DFT results

crystal, space group, case, theory, remark, result, expt.
CaMg2F6, C2/m, "(010) surface, ending in CaMg2F6 over CaMg2F6", r²SCAN, -, ESS − EV (filled surface states) 0.74 eV; unoccupied surface-state position below the conduction band edge 0.24 eV; mean in-plane tensile surface stress 0.8 N/m, -
ScHfIrPt, "F-43m, No. 216", -, r²SCAN, -, interband ε2 at 3 eV 6.0; interband ε2 at 5 eV 15, -
Mo3Rh2Pt, "P3m1, No. 156", -, SevenNet-l3i5 (machine-learned potential), -, formation energy from the elements -0.07 eV/atom, -
C16H8F3NS3, "P-1, No. 2", -, r2SCAN+rVV10, -, energy above hull (E_hull) 270 meV per atom; cohesive energy 5.29 eV/atom; volumetric mass density 1.74 g cm⁻³, -
Sn2Se3, R-3c, -, r2SCAN+rVV10, -, shear modulus μ 14.8 GPa; Young modulus 40.7 GPa; Poisson's ratio 0.38; volumetric mass density 5.76 g cm⁻³; bulk modulus (K) 55.0 GPa; universal elastic anisotropy (AU) 0.36, -
Be2CdZn2Se5, I-4m2, -, r²SCAN, -, formation energy from the elements -0.82 eV/atom, -
FeIrPd2, "I4/mmm, No. 139", -, r²SCAN, -, maximum local moment m_max 3.44 μB; magnetization 1.04 T; magnitude of the spin polarization at the Fermi level 41 %; magnetic energy difference ΔE = E_other − EFM (lowest-energy other order) 93.7 meV per magnetic atom, -
Lu2CdSe4, Fd-3m, -, HSE, -, computed bandgap 1.51 eV, -
Pb4P6N12S, "I-43m, No. 217", -, r²SCAN, -, "N 2p electron count per atom (filled states) 4.4; nitrogen 2p band centre (filled states only, valence band top at zero) -3.91 eV; S 3p electron count per atom (filled states) 4.7; sulfur 3p band centre (filled states only, valence band top at zero) -1.61 eV", -
CrSi2, "I4/mmm, No. 139", -, r²SCAN, -, mean Cr Bader volume 10.0 Å3; mean Si Bader volume 12.4 Å3, -
La4Bi2O9, "P1, No. 1", -, "AMSET without the carriers' screening of phonons (r2SCAN's bands fitted to HSE06's, with spin-orbit coupling)", -, "relative contribution of polar optical phonons to electron scattering in the pure crystal at 900 K 95 %; thermoelectric power factor (PF) anisotropy ratio, best/worst axis, with electron doping optimised for the best axis (AMSET, T = 900 K) 4.7; peak n-type thermoelectric power factor S²σ at 900 K along the most favorable axis, from AMSET 1.4 μW/(cm K²); electrical conductivity σ calculated with AMSET for 10¹⁹ cm⁻³ electron doping at 900 K 1 S/cm; AMSET-calculated mobility at 900 K for an electron concentration of 10¹⁹ cm⁻³ 0.0 cm2/V·s", -
BeAl4S7, "C2, No. 5", -, r²SCAN, -, magnetic moment 0.00 μB/atom, -
Sc7Te, "Cmcm, No. 63", -, r²SCAN, -, number of electrons per f.u. not assigned to any atom 0.45, -
BiFeO3, R-3c, -, r2SCAN+U, -, principal component of the electric field gradient at the oxygen site 1.74 ×10²¹ V/m²; EFG asymmetry parameter η at the O site 0.46; magnitude of the O quadrupole coupling constant 1.08 MHz; highest ν_NQR(O) 0.312 MHz, -
m-HfO2, -, F substitutional on O neighboring a C substitutional on O, HSE, C_O–F_O(+5) may not be converged, "binding energy of the complex ((C_O–F_O)^{•••••} from C_O^{••••} + F_O^{•}, > 0 is attractive) -0.98 eV", -
Ba3Ga2Si2, "Immm, No. 71", -, r²SCAN, -, L* 69; a* 2; color parameter b* -5; C*ab 6, -
HfMnP, Pnma, -, r2SCAN+SOC, -, κ (magnetic hardness) 1.08; upper limit of the energy product 63 kJ/m³; spin magnetization 0.56 T, "saturation moment per atom 0.6667 μB (orthorhombic TiNiSi-type, 2 K, magnetometry)"
Ni(111) on Ga2O3(010) (β-gallia structure), -, -, r2SCAN+rVV10, -, metal–substrate distance 1.79 Å, -
SrCa3Zn2, P4mm, "neutral Sr vacancy, 24-atom cell", r²SCAN, -, mean outward relaxation of the nearest neighbours around the defect 0.029 Å; largest displacement magnitude among host-lattice atoms 0.394 Å, -
Ga2HfO3, "P21/c, No. 14", -, r²SCAN, -, volumetric mass density 7.25 g cm⁻³; energy relative to competing phases 51 meV per atom; cohesive energy 5.87 eV/atom; DOS at the Fermi level 0.05 per eV per atom, -
LaRu2FeO6, R3, "+2.4% biaxial strain in the (0001) plane, other dimensions held", HSE, -, computed bandgap 0.00 eV, -
C9H12N2O2S, P21, -, r2SCAN+rVV10 shifted to the HSE06 gap, -, index of refraction for b-polarized light (589 nm) 1.69; index of refraction at 589 nm along a principal axis tilted 21° from a 1.69; refractive index at 589 nm at 31° to the c axis 1.81, -
BaZnO2, "Cmcm, No. 63", -, r²SCAN, -, lowest Γ-point phonon frequency excluding acoustic modes (imaginary reported as negative) 82.99 1/cm; mean clamped-ion dielectric constant 4.126; static refractive index n(0) averaged over directions 2.031, -
C14H14MnN10, "P21/c, No. 14", -, r2SCAN+rVV10, -, closest C–H contact distance 1.08 Å; nearest-neighbour N–N distance 1.17 Å; closest C–N contact distance 1.30 Å; nearest-neighbour C–C distance 1.38 Å; closest Mn–N contact distance 2.14 Å, -